First-principles data

Within r2SCAN, In4Pt2Mg (R-3m) is found to have an average volume per atom of 23 A^3/atom.
Al2Ga5Zn2 (Ima2) was studied in r2SCAN, where its average volume per atom equals 18 A^3/atom.
α-PbO2-type SnO2 (Pbcn) was studied in rev-vdW-DF2, where its average volume per atom equals 12 A^3/atom. When SnO2 (P42/mnm) is measured, the volume is 11.92 Å³/atom (diffraction).
Within r2SCAN, SnFe4Nb (F-43m) is found to have an average volume per atom of 14 A^3/atom.
Al3In3PN5 (P3m1) was studied in MACE-MPA-0 (machine-learned potential), where its average volume per atom equals 14 A^3/atom.
MnNb7S4 (P4mm) was studied in r²SCAN+rVV10, where its average volume per atom equals 17 A^3/atom.
WSrF6 (Fm-3m) was studied in WC, where its average volume per atom equals 21 A^3/atom.
ZnHg5S4TeSe (Pm) (at p = 2 GPa) was studied in PBEsol, where its average volume per atom equals 25 A^3/atom.
Within vdW-DF-cx, AuRuIr2Ca2 (C2/m) is found to have an average volume per atom of 18 A^3/atom.
Within r²SCAN+rVV10, Al2Zn5Mg2O14H14Br4Cl2F4 (P-1) is found to have an average volume per atom of 12 A^3/atom.
TiNi3O5 (R-3m) was studied in r²SCAN+U, where its average volume per atom equals 10 A^3/atom.
TaMo2VSe8 (P3m1) (uniaxially strained by +1.5% along [11-20]) was studied in rev-vdW-DF2, where its average volume per atom equals 21 A^3/atom.